{"compound": "K2ZrPd2", "space_group": "P4/nmm", "method": "DFT-r2SCAN", "calculated energy gap [eV]": 0.00}
{"compound": "Na2Bi2Fe3F17", "space_group": "P-1", "method": "DFT-HSE06", "calculated energy gap [eV]": 3.99}
{"compound": "K2Cd7", "space_group": "P-3m1", "method": "DFT-r2SCAN", "calculated energy gap [eV]": 0.00}
{"compound": "β-Ge3N4", "method": "HSE06@PBE", "calculated energy gap [eV]": 3.60}
{"compound": "KMgInSb2", "space_group": "I-4m2", "method": "DFT-HSE06", "calculated energy gap [eV]": 0.56}
{"compound": "WC-type VN", "method": "DFT-PBEsol", "calculated energy gap [eV]": 0.00, "expt.": "VN (NaCl type, Fm-3m): band gap 0 eV (a metal, no gap)"}
{"compound": "CdBeSSe", "space_group": "R3m", "method": "PBEsol0", "calculated energy gap [eV]": 3.57}
{"compound": "MgZnTe2(11-20) slab", "space_group": "P3m1", "system": "d_slab = 6.7 Å", "method": "PBE0@PBE", "calculated energy gap [eV]": 3.74}
{"compound": "LiBeN", "space_group": "P2_1/c", "method": "GW (G0W0 from r2SCAN)", "calculated energy gap [eV]": 4.69}
{"compound": "BN", "space_group": "P-6m2", "system": "-4.5% biaxial strain in the (0001) plane, other dimensions held", "method": "HSE03", "calculated energy gap [eV]": 5.68, "expt.": "unstrained BN (P-6m2): optical gap 6.04 eV (deep-UV cryogenic micro-photoluminescence of the exciton)"}
{"compound": "AgCuO", "space_group": "Cmme", "method": "PBE+D3", "calculated energy gap [eV]": 0.31}
{"compound": "rutile ZnF2", "space_group": "P42/mnm", "method": "DFT-PBE", "calculated energy gap [eV]": 3.51, "expt.": "band gap 7.0 eV"}
{"compound": "ScInGaN3", "space_group": "P3m1", "system": "+2.25% biaxial strain parallel to (0001)", "method": "DFT-r2SCAN", "calculated energy gap [eV]": 1.89}
{"compound": "GaB2N2P", "space_group": "I-4m2", "method": "HSE06@PBE", "calculated energy gap [eV]": 1.82}
{"compound": "Li6O(PO4)Br", "space_group": "F-43m", "method": "DFT-r2SCAN", "calculated energy gap [eV]": 6.15}
{"compound": "FeVSbO6", "space_group": "P4_2nm", "method": "r2SCAN+U", "calculated energy gap [eV]": 1.66}
{"compound": "B2NP", "space_group": "P3m1", "system": "+1.5% biaxial strain in the (0001) plane, other dimensions held", "method": "DFT-PBE", "calculated energy gap [eV]": 0.74}
{"compound": "Cs5CuSe3", "space_group": "I4/mcm", "method": "DFT-PBE", "calculated energy gap [eV]": 1.33}
{"compound": "K2PdC2", "space_group": "P-3m1", "method": "DD-RSH-CAM with spin-orbit coupling", "calculated energy gap [eV]": 3.14, "expt.": "optical gap 2.55 eV (at the absorption edge's inflection point, at an unstated temperature, by diffuse reflectance, on a powder)"}
{"compound": "TlScO2", "space_group": "Pmmn", "method": "DFT-HSE06", "calculated energy gap [eV]": 1.03}
{"compound": "antifluorite Li2Te", "space_group": "Fm-3m", "system": "-1.2% uniaxial strain along [111]", "method": "DFT-HSE06", "calculated energy gap [eV]": 3.69}
{"compound": "WCdAs2", "space_group": "P-6m2", "method": "DFT-HSE06", "calculated energy gap [eV]": 0.00}
{"compound": "Li2RaSnS4", "space_group": "I-42m", "method": "DFT-HSE06", "calculated energy gap [eV]": 3.66}
{"compound": "rock-salt BaS", "space_group": "Fm-3m", "system": "-1.5% biaxial strain in the (111) plane", "method": "PBE0", "calculated energy gap [eV]": 3.83, "expt.": "unstrained BaS (NaCl type, Fm-3m): band gap 3.81 eV (single crystal, 2 K, indirect, X conduction band to Γ valence band)"}
{"compound": "MgGeO3 ilmenite", "method": "DFT-HSE06", "calculated energy gap [eV]": 5.94, "expt.": "MgGeO3 (Pbca): optical gap 5.68 eV (polycrystal, 295 K, diffuse reflectance)"}
{"compound": "wurtzite BP", "space_group": "P6_3mc", "system": "at 6 GPa", "method": "DFT-HSE06", "calculated energy gap [eV]": 1.51, "expt.": "BP (F-43m) at ambient pressure: band gap 2.0 eV (300 K)"}
{"compound": "Bi2Se3", "space_group": "Pnma", "system": "at 3 GPa", "method": "DFT-PBEsol", "calculated energy gap [eV]": 0.74, "expt.": "Bi2Se3 (tetradymite, R-3m) at ambient pressure: band gap 0.27 eV (298 K)"}
{"compound": "cubic SrTiO3", "space_group": "Pm-3m", "system": "+1.6% biaxial strain parallel to (001)", "method": "DFT-r2SCAN", "calculated energy gap [eV]": 2.24, "expt.": "unstrained SrTiO3 (perovskite, Pm-3m): band gap 3.25 eV (indirect)"}
{"compound": "AlBN2", "space_group": "Cm", "system": "-1% biaxial strain parallel to (001)", "method": "HSE06@PBE", "calculated energy gap [eV]": 4.22}
{"compound": "RbOH", "space_group": "Cmc2_1", "method": "r2SCAN+rVV10", "calculated energy gap [eV]": 4.37}
{"compound": "ZnO", "space_group": "F-43m", "system": "(110) surface, 11.3 Å film", "method": "DFT (LDA)", "calculated energy gap [eV]": 1.07, "expt.": "bulk ZnO (zinc blende, F-43m): band gap 3.27 eV"}
{"compound": "B6O", "space_group": "R-3m", "system": "-2% biaxial strain in the (0001) plane", "method": "DFT-PBEsol", "calculated energy gap [eV]": 1.89}